Calculated properties

Crystal & Symmetry & System & Theory & Calculated direct gap E_g,dir [eV] & experiment \\
\hline
TeS2 & C2 & +1.2% biaxial strain in the (100) plane & OFR2 & 1.399 & - \\
cubic perovskite NaNbO3 & - & - & PBEsol & 2.398 & NaNbO3 (Pbcm): smallest direct gap = 4.45 eV (295 K, spectroscopic ellipsometry) \\
HfSiC2 & P3m1, no. 156 & +1% uniaxial strain along [0001] & PBEsol+SOC & 1.143 & - \\
3R-WS2 & R3m & +4.5% shear strain between [1-100] and [11-20] & HSE06+D3(BJ) & 2.349 & unstrained WS2 (3R, R3m): smallest direct gap = 2.06 eV (77 K, A exciton transition energy, exciton binding not added) \\
NO2 & Im-3, no. 204 & at 1 GPa & DD-RSH-CAM & 7.660 & - \\
barium strontium cadmium arsenide (BaSrCdAs2) & Cmc21, no. 36 & -3% biaxial strain in the (001) plane & PBEsol & 0.519 & - \\
CdTa2O6 & C2/m & - & HISS & 6.215 & - \\
Sc2Bi2Sb2Te9 & Cm, no. 8 & at 1 GPa & HSE06+D3(BJ) & 1.083 & - \\